Crystal; Symmetry; System; Functional; Result; expt.
Tl3AsS3; R3m; -; HSE; theoretical least direct gap 1.50 eV; -
carobbiite (KF); -; -; PET-OMAD-S (machine-learned potential); "shear modulus (Hill average) 17.92 GPa; Young's modulus (Hill average) 45.14 GPa; elastic constant C11 66.08 GPa; elastic constant C12 13.95 GPa; elastic constant C44 13.88 GPa; highest zone-centre vibration of the computed cell 195.6 cm⁻¹"; shear modulus 16 GPa, Young's modulus 41 GPa, C11 65.6 GPa (NaCl structure, single crystal, 298 K, adiabatic, ultrasonic), C12 14.6 GPa (NaCl structure, single crystal, 298 K, adiabatic, ultrasonic), C44 12.5 GPa (cubic, single crystal, 298 K)
RbLuF4; Cmcm; -; HSE; net moment 0.0 μB/atom; -
KRh2S2; I4/mmm; -; r²SCAN; "density 5.15 g/cm³; energy above competing phases 151 meV/atom; cohesive energy 4.12 eV/atom; states at Fermi level 0.74 per eV per atom"; -
Hf3AlC2 MAX phase; -; -; r²SCAN; volume 15 Å³/atom; -
LiCu2P2; I4/mmm; -; r²SCAN; "density 4.61 g/cm³; energy above competing phases -20 meV/atom; cohesive energy 3.61 eV/atom; states at Fermi level 0.18 per eV per atom"; -
Lu2Mg2Co15; P-3m1; -; r²SCAN; volume 13 Å³/atom; -
Pb2MnNbO6; P1; double counting: following, kelvin: 600; PBEsol+DMFT at 600 K, paramagnetic; "paramagnet's gap by DMFT 1.9 eV; paramagnet's largest lasting local moment along one axis by DMFT 3.9 μB; largest instantaneous local moment along one axis by DMFT 3.95 μB"; -
Be-doped cubic BN (10^20 cm⁻³) grown at 1700 °C with an anion share of 1; -; -; VASP (PBEsol with hybrid band edges); "log10 of the holes per cm³ 16.69; log10 of the compensating charge per cm³ 19; supersaturation 0.952 eV"; -
NiAs-type TiSb; P63/mmc; -; r²SCAN; "share of sunlight that a flat surface absorbs 52 %; plasmonic quality −ε1/ε2 at 250 nm 0.13; reflectance at 250 nm 46 %; transmittance of daylight through a film 10 nm thick 24 %; contrast of the reflectance between polarisations at 250 nm 11 points; ratio of the second-greatest to the greatest of the three principal plasma energies 0.48"; -
LaRh3Zn2; P6/mmm; -; r²SCAN; "density 9.30 g/cm³; cohesive energy 4.46 eV/atom; states at Fermi level 0.50 per eV per atom"; -
SnCuO2; P4mm; free-standing 2D crystal, 3 layers; LDA; cleavage energy 0.3 J/m2; -
2H-AgGaO2; P63/mmc; -; HSE; "theoretical least direct gap 3.45 eV; density 7.23 g/cm³; energy above competing phases -36 meV/atom"; AgGaO2 (Pna21): band gap 2.19 eV (powder)
Mg3Ga2As4; P-3m1; -; r2SCAN+rVV10; net moment 0.0 μB/atom; -
K3TaSe4; I-43m; -; r2SCAN+rVV10; "density 4.07 g/cm³; energy above competing phases 28 meV/atom; cohesive energy 4.04 eV/atom"; -
WGe2Ru; Fm-3m; -; GGA-PBE; lowest optical phonon at the zone centre (negative if imaginary) 68.25 cm⁻¹; -
Pd2As; Fm-3m; -; GGA-PBEsol; net moment 0.0 μB/atom; -
Y2Fe2Br; P6_3/mmc; -; r²SCAN; "density 5.65 g/cm³; energy above competing phases 42 meV/atom; cohesive energy 4.34 eV/atom; states at Fermi level 0.36 per eV per atom"; -
vacancy-ordered double perovskite Cs2GeCl6; -; on the lattice of Cs2SnCl6; GGA-PBEsol; theoretical band gap 2.2 eV; -
In2AlP2As; I-4m2; -; LDA; "hole mass (harmonic mean over directions) 0.161 m_e; shear modulus (Hill average) 35.30 GPa; Young's modulus (Hill average) 91.30 GPa; elastic constant C11 129.9 GPa; elastic constant C12 35.17 GPa"; -
LiMgBO3; P-1; -; HSE; net moment 0.0 μB/atom; -
CdP2O6; I-4; -; a hybrid's calculation of manganese's light (HSE06 ΔSCF on r2SCAN+U's structure, scaled to measurement); energy of Mn²⁺'s emission 2.35 eV; -
Be2(BO3)Br; P3; -; HSE; theoretical band gap 5.6 eV; -
FeCoB; Ima2; +1.5% biaxial strain in the (001) plane; LDA; "lattice constant a 4.170 Å; lattice constant b 4.995 Å; lattice constant c 4.854 Å; density 8.251 g/cm³; mean distance to the nearest neighbour 2.094 Å; shortest distance from Co to its first shell of neighbours 2.088 Å"; -